We ran DFT (r2SCAN) on V5S6 in P-31c and found that its cell volume per atom is 16.3 Å³/atom.

Measurements on CsNaSe (P4/nmm) find a volume of 33.56 Å³/atom (diffraction). When hexagonal CsNaSe in No. 187 is calculated with PET-OMAD-S (machine-learned potential), the cell volume per atom is 34.8 Å³/atom.

In experiments on ScSi2 (P6/mmm), the volume is 14.97 Å³/atom (diffraction). When orthorhombic scandium disilicide in No. 63 is calculated with DFT (r2SCAN), the cell volume per atom is 16.8 Å³/atom.

When monoclinic MgZn2CdTe4 in No. 6 is calculated with DFT (r2SCAN), the cell volume per atom is 31.5 Å³/atom.

We ran DFT (r2SCAN) on tetragonal Y2MnRh4P3 in No. 115 and found that its cell volume per atom is 16.1 Å³/atom.

We ran DFT (r2SCAN) on tetragonal CdInAlO4 in No. 91 and found that its cell volume per atom is 12.0 Å³/atom.

When RbLaSi2Te2O12 in P312 is calculated with r²SCAN+rVV10, the cell volume per atom is 13.6 Å³/atom.

We ran DFT (r2SCAN) on monoclinic Cd6Te3S2Se in No. 8 and found that its cell volume per atom is 30.6 Å³/atom.

We ran r²SCAN+rVV10 on monoclinic KOsOCl4 in No. 12 and found that its cell volume per atom is 22.0 Å³/atom.

We ran MACE-MPA-0 (machine-learned potential) on tetragonal Pb4CdS4Te in No. 87 (+1% uniaxial strain parallel to [100]) and found that its cell volume per atom is 28.1 Å³/atom.

We ran hybrid DFT (HSE06) on K3BAs2 in C2/c and found that its cell volume per atom is 31.6 Å³/atom.

We ran DFT (r2SCAN) on monoclinic Sr3Sc2MoO9 in No. 12 and found that its cell volume per atom is 13.0 Å³/atom.

When tetragonal HfAuAl2 in No. 123 is calculated with DFT (r2SCAN), the cell volume per atom is 17.0 Å³/atom.

We ran HISS on monoclinic Ca3LaRh4Sn8 in No. 8 and found that its cell volume per atom is 22.1 Å³/atom.

We ran DFT (r2SCAN) on hexagonal V4AuAlSi2 in No. 187 and found that its cell volume per atom is 15.3 Å³/atom.

We ran r²SCAN+rVV10 on triclinic C12H11N3O3 in No. 2 and found that its cell volume per atom is 9.6 Å³/atom.